Computed values

[r2SCAN meta-GGA] LiBe2AlO4 in R-3m: formation energy from the elements = -2.94 eV per atom
[MACE-MPA-0 (machine-learned potential)] hexagonal Nb₂CP in P6₃/mmc: atomic volume = 13.7 Å³ per atom
[r2SCAN+U] monoclinic LiFeMo₂O₈ in C2/m: atomic volume = 13.1 Å³ per atom [observed: LiFeMo2O8 (P-1): volume = 13.14 Å³/atom (173 K, diffraction)]
[r2SCAN meta-GGA] WC-type molybdenum monocarbide, +1.5% uniaxial strain along [11-20]: EPC constant λ = 0.185, electronic MFP λe (T = 300 K) = 21.77 nm [observed: unstrained MoC (phase not stated): electron–phonon coupling constant = 0.67]
[SCAN] cubic potassium hexabromostannate (K₂SnBr₆) in Fm3̄m, at 2 GPa: electron band mass = 0.23 m_e
[r2SCAN meta-GGA] half-Heusler HfPtGe in F4̄3m: atomic volume = 19.3 Å³ per atom
[r2SCAN meta-GGA] rhombohedral Li₃SF in R3̄c: net magnetization = 0.00 μ_B/atom
[PET-OMAD-S (machine-learned potential)] L21 ScNi₂Ga: polycrystalline P-wave velocity = 5.197 km s⁻¹, speed of sound (shear waves, polycrystal) = 2.452 km s⁻¹, θD from the mean sound velocity = 347.4 K